Simulation summary

Formula & Space group & System & lab value & Functional & Remark & Result \\
\hline
TlNi2Te2 & I4/mmm & - & - & r²SCAN+rVV10 & - & ωp (maximum over directions) 4.02 eV; plasma frequency spread Δωp (max − min) 0.98 eV \\
Ba2CdAs2 & No. 36 & - & - & r2SCAN & - & magnetic moment per atom 0.0 μ_B/atom \\
cubic indium phosphide & No. 216 & uniaxially strained by +1.5% along [001], zero transverse strain & - & PET-MAD-S 1.6 (machine-learned potential) & - & strain energy 1.729 meV per atom; uniaxial stress (tension positive) 1.375 GPa \\
tin monoxide & - & freestanding sheet & - & r²SCAN+D3(BJ) & - & theoretical energy band gap 3.4 eV \\
BeZn2S3 & P3m1 & - & - & GLLB-SC & - & effective mass of electrons 0.25 m0 \\
wurtzite boron phosphide & - & 6 GPa & BP (zinc blende, F-43m) at ambient pressure: highest zone-centre phonon = 794 cm⁻¹ (300 K, Raman scattering) & PET-OMat-S+D3(BJ) (machine-learned potential) & without LO-TO splitting & maximum zone-center phonon frequency (no LO-TO splitting) 845 cm-1 \\
rock-salt strontium oxide & - & - & bulk modulus = 90.6 GPa (isothermal, powder XRD compression) & PET-OMAD-S (machine-learned potential) & - & B0 88 GPa \\
cubic zinc telluride & - & +1% biaxial strain in (001), no Poisson relaxation & unstrained ZnTe (F-43m): electron mass = 0.124 m_e & LDA & - & effective mass of electrons 0.08 m0 \\
RuCoSi2 & No. 123 & - & - & PET-OMat-S (machine-learned potential) & - & B0 223 GPa \\
CsCu3O4 & Cmmm & - & - & PBE & - & average volume per atom 19 Å3/atom \\
Heusler ScAu2In & - & (211)-oriented surface & - & PBEsol & - & work function Φ 4.1 eV \\
Zr3Nb6Ga & P4mm & - & - & PBE & - & magnetic moment per atom 0.0 μ_B/atom \\